Computed values

Compound & Space group & System & lab value & Theory & Remark & Result \\
\hline
monoclinic hafnium oxide & #14 & Ca–Lu complex (CaHf–LuHf) & - & r2SCAN meta-GGA & the host may rearrange around Ca_Hf–Lu_Hf(+1); the host may rearrange around Ca_Hf–Lu_Hf(0) & (+/0) defect level above the top of the valence band -0.27 eV \\
Ge$_{3}$NbSr & #194 & - & - & r2SCAN meta-GGA & - & plasma frequency 3.08 eV; v$_{F}$,rms 5.41 ×10⁵ m/s; ρ$_{0λ}$ product 29.4 ×10⁻¹⁶ Ω m²; ħω_p,min 2.76 eV; plasma frequency along the direction where it is highest 3.23 eV; electrical resistivity times electron mean free path (ρ·λ) for transport along the best axis 27.7 ×10⁻¹⁶ Ω m² \\
BaLaCuTe3 & Pnma & (001) surface, ending in Ba over Te, from the bulk band edges & - & HSE06 hybrid DFT & - & E$_{vac}$ − E$_{CBM}$ 2.17 eV \\
ordered Ba$_{0.25}$Ca$_{0.75}$ZnGe & #12 & -0.8% uniaxial strain parallel to [001] & - & r2SCAN meta-GGA & - & unit-cell parameter a 18.89 angstrom; lattice parameter b 4.311 angstrom; cell length c 7.391 angstrom; density 4.852 g/cm³; mean nearest-neighbour distance 2.720 angstrom; min. Ca–1NN distance 3.158 angstrom \\
LiLu$_{2}$O$_{6}$Ru & #14 & - & - & r2SCAN meta-GGA & - & magnetic moment 0.30 Bohr magnetons per atom \\
Rb$_{2}$Te$_{6}$UY$_{2}$ & #12 & - & - & r2SCAN+rVV10 & - & distance between the nearest uranium and tellurium atoms 3.07 angstrom; distance between the nearest yttrium and tellurium atoms 3.08 angstrom; distance between the nearest rubidium and tellurium atoms 3.63 angstrom \\
FrTe$_{2}$Y & #194 & constrained to the FrScTe$_{2}$ lattice & - & HSE06 hybrid DFT & - & calculated band gap E$_{g}$ 1.68 eV \\
CuZn2GaTe4 & I-42m & - & - & AFQMC on the volume (with the RPA's size correction) & - & AFQMC bulk modulus 53.8 GPa; volume from auxiliary-field quantum Monte Carlo 27.70 Å^3/atom; relative AFQMC correction to the equilibrium volume -0.8 % \\
CZTS & #121 & electrons in the conduction band & - & r2SCAN + spin-orbit coupling & The undoped crystal's own electrons and holes change the coefficient by 10 μV/K or more up to 10¹⁸ per cm³ at 600 K and up to 10¹⁹ at 900 K, and the second set's often at heavier doping and lower temperature too. Those values hang on the gap, and on giving electrons and holes the same relaxation time. r2SCAN usually makes a gap too narrow. HSE06 gives these bands a gap of 1.16 eV & Seebeck coefficient at 600 K and a carrier concentration of 1e+18 cm⁻³ -228 uV/K; Seebeck coefficient at 600 K and a carrier concentration of 1e+19 cm⁻³ -158 uV/K; Seebeck coefficient at 600 K and a carrier concentration of 1e+20 cm⁻³ -92 uV/K \\
CrCuHfS$_{4}$ & #10 & - & - & r2SCAN meta-GGA & - & distance between the nearest copper and sulfur atoms 2.18 angstrom; distance between the nearest chromium and sulfur atoms 2.42 angstrom; distance between the nearest hafnium and sulfur atoms 2.53 angstrom \\
GeN$_{3}$Sr$_{3}$ & #148 & - & - & HSE06 + spin-orbit coupling & - & a-axis Seebeck coefficient α$_{a}$ (undoped, T = 600 K) -413 uV/K; a-axis Seebeck coefficient α$_{a}$ (undoped, T = 900 K) -297 uV/K; intrinsic Seebeck coefficient along the c axis at 600 K 384 uV/K; intrinsic Seebeck coefficient along the c axis at 900 K 218 uV/K \\
film of cubic BP(110) on orthorhombic Sb$_{2}$S$_{3}$(100) & - & - & - & r2SCAN+rVV10 with HSE06 band edges & - & valence band offset ΔE$_{v}$ (positive if lower in Sb$_{2}$S$_{3}$) -0.20 eV; conduction band offset ΔE$_{c}$ (positive if lower in Sb$_{2}$S$_{3}$) -0.03 eV \\
Ba2BiAlS5 & Cmc21 & - & - & r2SCAN+rVV10 & - & S 3p PDOS per atom integrated over occupied states 5.0; normalized first moment of the occupied S 3p projected density of states about the VBM -1.79 eV \\
In$_{2}$S$_{5}$Zn$_{2}$ & #160 & - & volume 22.00 Å³/atom (diffraction) & MS2 & - & volume per atom 22.0 Å^3/atom \\
Mn$_{2}$S$_{6}$Te & #12 & - & - & r2SCAN+rVV10 & - & formation enthalpy -0.47 eV atom⁻¹ \\
Al$_{2}$IrLa & #63 & - & - & r2SCAN meta-GGA & - & B$_{0}$ 86 GPa \\
Bi$_{2}$CdO$_{6}$ & #162 & - & - & PET-OMat-S (machine-learned potential) & - & min. optical phonon freq. at Γ (imag. as negative) 67.03 cm-1 \\
Cl$_{9}$Mg$_{2}$PuRb$_{3}$ & #164 & - & - & r2SCAN+U & - & hull distance 32 meV per atom; density 3.40 g/cm³ \\
Se in the Ru matrix (T = 550 K) & - & - & - & r2SCAN meta-GGA & - & grain boundary segregation free energy -1.367 eV; solute segregation energy at the strongest trapping site -1.563 eV; solute relaxation volume 2.529 Å3 \\
Rh$_{4}$Ti$_{3}$Zn & #123 & - & - & r2SCAN meta-GGA & - & real part of the dielectric function at 633 nm 11; imaginary part of the dielectric function at 633 nm 18 \\
AuPd$_{2}$ & #71 & - & - & r2SCAN meta-GGA & - & logarithmic volume derivative of the magnetic moment 0.82; hydrostatic bulk modulus 173 GPa \\
AgC$_{2}$O$_{6}$Pd & #2 & - & - & r2SCAN meta-GGA & - & B$_{0}$ 84 GPa \\
cubic silver phosphate & - & P 2p3/2 XPS peak & - & HSE06 hybrid DFT & - & core-level binding energy referenced to the VBM 130.87 eV \\
Br$_{6}$CaCsTm & #149 & - & - & r2SCAN+rVV10 shifted to the HSE06 gap & 4f levels left out & direct optical absorption onset E$_{onset}$ at 1 μm⁻¹ 6.14 eV; calculated onset energy in excess of the band gap E$_{g}$ 0.05 eV; direct optical absorption onset E$_{onset}$ at 10 μm⁻¹ 6.24 eV; 589 nm absorption coefficient due to k-conserving transitions 0.00 per μm; ideal solar conversion efficiency of a 0.5 micron thick PV cell without phonon-assisted absorption 0.0 % \\